First-principles data

Task: estimate the r2SCAN+U result for weberite Na₂CuGaF₇.
Answer: largest spin moment within a sphere 0.82 μB, mean spin splitting in the top 1 eV of filled states 0.013 eV, mean spin splitting in the bottom 1 eV of empty states 0.015 eV and best other order less best altermagnet 0.0 meV per magnetic atom

Task: estimate the r2SCAN+rVV10 result for Ra2VS4 in P21/m.
Answer: largest spin moment within a sphere 0.85 μB

Task: estimate the DFT-r2SCAN result for Al₆Am₄O₁₂Se in I4̄3m, no. 217.
Answer: largest spin moment within a sphere 6.13 μB and best other order less best altermagnet -5.4 meV per magnetic atom

Q: What does DFT-r2SCAN give for Gd₂Mo₄O₁₅ in P1̄, no. 2?
A: The largest spin moment within a sphere is 6.88 μB.

Q: What does r2SCAN+U give for GaCrMoO₆ in P4₂nm, no. 102?
A: The largest spin moment within a sphere is 2.37 μB and the best other order less best altermagnet is -2.0 meV per magnetic atom.

Task: estimate the DFT-r2SCAN result for BaAgPdF6 in P1.
Answer: largest spin moment within a sphere 0.60 μB

Task: estimate the r2SCAN+U result for ZnNpF6·3H2O in C2/c.
Answer: largest spin moment within a sphere 2.62 μB

Measurements on RbCoBr3 (P63/mmc) find an ordered moment of 3.4 μB (for Co, 4.4 K).
Task: estimate the r2SCAN+U+rVV10 result for RbCoBr3 in P63/mmc.
Answer: largest spin moment within a sphere 2.65 μB and best other order less best altermagnet -1.3 meV per magnetic atom

Q: What does DFT-r2SCAN give for V₃FeAs₄ in Pm, no. 6?
A: The largest spin moment within a sphere is 2.63 μB.

Q: What does DFT-r2SCAN give for Sc2Co4Ga3 in Cmce?
A: The largest spin moment within a sphere is 1.41 μB and the best other order less best altermagnet is -109 meV per magnetic atom.

Q: What does r2SCAN+U give for Sr₃LaFe₂Ta₂O₁₂ in P1, no. 1?
A: The largest spin moment within a sphere is 4.02 μB.

Q: What does DFT-r2SCAN give for Ti₅InGa₂ in I4/mcm, no. 140?
A: The largest spin moment within a sphere is 0.77 μB, the mean spin splitting in the top 1 eV of filled states is 0.054 eV, the mean spin splitting in the bottom 1 eV of empty states is 0.079 eV, the largest spin polarisation of a current is 16 % and the best other order less best altermagnet is 5.2 meV per magnetic atom.

Q: What does r2SCAN+U give for Cs₂PuTa₃O₁₂ in R3̄m, no. 166?
A: The largest spin moment within a sphere is 1.26 μB.

Experimentally, URhIn5 (P4/mmm) has an ordered moment of 1.65 μB (single crystal, for U, single-crystal neutron diffraction).
Task: estimate the DFT-r2SCAN result for URhIn5 in P4/mmm.
Answer: largest spin moment within a sphere 2.60 μB

Q: What does DFT-r2SCAN give for RuO(PO₄) in C2/c, no. 15?
A: The largest spin moment within a sphere is 1.20 μB and the best other order less best altermagnet is -14 meV per magnetic atom.

Task: estimate the DFT-r2SCAN result for LaFeGe in P4/nmm, no. 129.
Answer: largest spin moment within a sphere 2.72 μB

Q: What does r2SCAN+U give for Ba₂La₂NiTe₂O₁₂ in R3̄, no. 148?
A: The largest spin moment within a sphere is 1.71 μB.

Q: What does DFT-r2SCAN give for Ti₃Pd₂In₃ in Immm, no. 71?
A: The largest spin moment within a sphere is 1.11 μB.

Q: What does r2SCAN+U give for NbVO4 in P21/c?
A: The largest spin moment within a sphere is 1.46 μB and the best other order less best altermagnet is -8.0 meV per magnetic atom.

Q: What does DFT-r2SCAN give for Ag₂MnTi₂S₆ in P3̄1m, no. 162?
A: The largest spin moment within a sphere is 4.13 μB.

Q: What does r2SCAN+U+rVV10 give for Li₂FeI₄ in P4̄2m, no. 111?
A: The largest spin moment within a sphere is 3.61 μB.

Q: What does DFT-r2SCAN give for Y2Co2GeSiC in Cm?
A: The largest spin moment within a sphere is 0.69 μB.

Task: estimate the r2SCAN+U+rVV10 result for KNaCoBr₄ in P2₁/m, no. 11.
Answer: largest spin moment within a sphere 2.59 μB

Q: What does DFT-r2SCAN give for Sc₅Co₄Ru in P4/mmm, no. 123?
A: The largest spin moment within a sphere is 1.21 μB.

Q: What does DFT-r2SCAN give for PdRuF₆ in P3̄1c, no. 163?
A: The largest spin moment within a sphere is 1.34 μB and the best other order less best altermagnet is -82 meV per magnetic atom.

Task: estimate the DFT-r2SCAN result for SrFeGe₂ in P2₁/m, no. 11.
Answer: largest spin moment within a sphere 2.65 μB

Task: estimate the DFT-r2SCAN result for V2FeGe in Ama2.
Answer: largest spin moment within a sphere 2.11 μB and best other order less best altermagnet -146 meV per magnetic atom

Task: estimate the DFT-r2SCAN result for AgGeF₆ in P1̄, no. 2.
Answer: largest spin moment within a sphere 0.62 μB

Q: What does DFT-r2SCAN give for SrCoAs2 in P4/nmm?
A: The largest spin moment within a sphere is 1.13 μB.

Task: estimate the DFT-r2SCAN result for Co₂Ir₃ in R3̄m, no. 166.
Answer: largest spin moment within a sphere 2.01 μB

Task: estimate the r2SCAN+U result for TiWO4 in Cmmm.
Answer: largest spin moment within a sphere 0.87 μB

Task: estimate the DFT-r2SCAN result for LaCoPdSi2 in I-4m2.
Answer: largest spin moment within a sphere 1.53 μB